Calculated properties

When Sr2AgBi (space group P4/mmm) is calculated with r2SCAN+rVV10, the optical absorption per unit volume of a small spherical particle in water between 400 and 700 nm is 23 μm²/μm³ and the optical absorption per unit volume of a small spherical particle in water between 700 and 1350 nm is 9.0 μm²/μm³.
We ran HSE06 with spin–orbit coupling on the InₓGa₁₋ₓAs (x = 0.4375)/AlAs heterojunction, pseudomorphic on In₀.₃₇₅Al₀.₆₂₅As(001) and found that its conduction band offset E_c(AlAs) − E_c(In₀.₄₃₇₅Ga₀.₅₆₂₅As) is 0.547 eV, its valence band offset E_v(In₀.₄₃₇₅Ga₀.₅₆₂₅As) − E_v(AlAs) is 0.472 eV, its calculated band gap of In₀.₄₃₇₅Ga₀.₅₆₂₅As is 0.719 eV and its calculated band gap of AlAs is 1.74 eV.
We ran DFT (r2SCAN) on chalcopyrite MgSiP₂ (space group #122) and found that its magnetic moment is 0.00 μB per atom.
We ran r2SCAN+rVV10 on C₁₆H₁₇NO₄S₂ (space group #2) and found that its occupation n_2p per C atom is 2.7, its barycentre of the filled part of the C 2p band referenced to the valence band edge E_v is -5.58 eV, its occupation n_1s per H atom is 0.7, its barycentre of the filled part of the H 1s band referenced to the valence band edge E_v is -5.82 eV, its occupation n_2p per O atom is 4.3 and its barycentre of the filled part of the O 2p band referenced to the valence band edge E_v is -4.41 eV.
We ran DFT (r2SCAN) on Nb₅Ru₆Au (space group #71) and found that its optical absorption per unit volume of a small spherical particle in water between 400 and 700 nm is 7.0 μm²/μm³ and its optical absorption per unit volume of a small spherical particle in water between 700 and 1350 nm is 2.8 μm²/μm³.
We ran DFT (r2SCAN) on Y₅Co₁₉ (space group #166) and found that its μ_0M_s is 0.98 T.
When ScFe3Si2 (space group P6/mmm) is calculated with DFT (r2SCAN), the nearest-neighbour Fe–Si distance is 2.37 Å and the nearest-neighbour Sc–Si distance is 2.86 Å.
We ran rev-vdW-DF2 on hexagonal Na3Sb (space group P63/mmc) and found that its average volume per atom is 29.2 Å³ per atom. Experiment gives Na3Sb (P63/mmc) a volume of 29.48 Å³/atom (diffraction).